Computed values

Task: estimate the r2SCAN+U and HSE06 result for BaMnV2O8 (C2/m).
Answer: highest polar longitudinal frequency 984 cm-1

Q: What does r2SCAN+U+rVV10 give for chromium(III) chloride (C2/m, no. 12) (absolute temperature 600 K)?
A: The frequency below which heat is carried (50%) is 64 cm-1 and the frequency below which heat is carried (90%) is 157 cm-1.

Q: What does DFT (r2SCAN) give for Pd8Cu2Bi (C2/m, no. 12)?
A: The nearest neighbours (Pd–Cu) is 2.59 Å and the nearest neighbours (Pd–Bi) is 2.74 Å.

Q: What does HSE06 + SOC give for the interface of InPSb (Sb fraction 0.875) with InSb grown on InSb(001) (remark: a layer has next to no gap)?
A: The electron barrier from the first layer into the second is 0.124 eV, the hole barrier from the first layer into the second is -0.008 eV, the computed first layer's gap is -0.039 eV and the computed second layer's gap is 0.077 eV.

Q: What does r2SCAN+U give for LiTlCo2F8 (Cmmm, no. 65)?
A: The sizes of spin moments (with spin-orbit coupling, Co) is 2.63 μB.

Task: estimate the DFT-LDA result for trigonal Se (P3121) (+4.5% biaxial strain in the (0001) plane) (remark: doubtful: it relaxed to a cell whose proportions differ from the given one's by over 8%).
Answer: energy relative to the unstrained cell 9.156 meV/atom and mean in-plane stress, positive in tension 1.521 GPa

Q: What does DFT (r2SCAN) give for indium(I) tetrafluoroborate (Pmn21, no. 31)?
A: The electrons per atom (filled shells, In 5s) is 1.9, the band centre from the valence band top (filled shells, In 5s) is -0.62 eV, the electrons per atom (filled shells, In 5p) is 0.4, the band centre from the valence band top (filled shells, In 5p) is -4.25 eV, the electrons per atom (filled shells, B 2p) is 0.8 and the band centre from the valence band top (filled shells, B 2p) is -6.77 eV.

Task: estimate the DFT (r2SCAN) result for Y3Mg9Rh2 (Immm).
Answer: mean Bader basin volume (Y) 21.2 Å³, mean Bader basin volume (Mg) 14.9 Å³ and mean Bader basin volume (Rh) 55.1 Å³

Task: estimate the hybrid DFT (HSE06) result for a carbon-for-oxygen substitution next to a carbon-for-oxygen substitution in bixbyite indium oxide (Ia-3, no. 206) (remark: a level of C_O–C_O may be missing).
Answer: transition level above valence band (+4/+2) 1.54 eV and transition level below conduction band (+4/+2) 1.06 eV

Task: estimate the DFT (r2SCAN) result for CaLaPtAg (Amm2).
Answer: states at the Fermi level per eV per atom of its element (Ca 3d) 0.45, states at the Fermi level per eV per atom of its element (La 5d) 1.10, states at the Fermi level per eV per atom of its element (La 4f) 0.11, states at the Fermi level per eV per atom of its element (Pt 5d) 0.11 and states at the Fermi level per eV per atom of its element (Ag 4d) 0.033

Q: What does DFT (r2SCAN) give for IrZn4 (Im-3m, no. 229)?
A: The states at the Fermi level per eV per atom of its element (Ir 5d) is 0.32 and the states at the Fermi level per eV per atom of its element (Zn 3d) is 0.010.

Task: estimate the r2SCAN+U result for Ba3CrNb2O9 (P-3m1, no. 164).
Answer: mean phonon frequency 309 cm-1, Debye temperature of the mean phonon frequency 593 K, widest phonon gap 49 cm-1, zero point energy 57.4 meV/atom and isochoric specific heat at 298 K 0.384 J/(g K)

Task: estimate the DFT (r2SCAN) result for a WC-type vanadium nitride(11-20) slab.
Answer: work function 4.18 eV
Measurements on VN (Fm-3m) find a work function of 3.56 eV.

Q: What does DFT (r2SCAN) give for C49 hafnium disilicide (Cmcm, no. 63)?
A: The volume is 16.2 Å³ per atom.
Experimentally, it has a volume of 16.23 Å³/atom (diffraction).

Q: What does DFT (r2SCAN) give for NaLi2In6 (Immm)?
A: The interband ε2 (3 eV) is 15 and the interband ε2 (5 eV) is 2.8.

Task: estimate the r2SCAN+rVV10 result for SiC1.929N0.643 glass (2.683 g/cm3) (remark: a learned potential made the glass; the alloy has partly unmixed).
Answer: harmonic heat capacity (500 K) 1.07 J/(g K) and harmonic heat capacity (600 K) 1.16 J/(g K)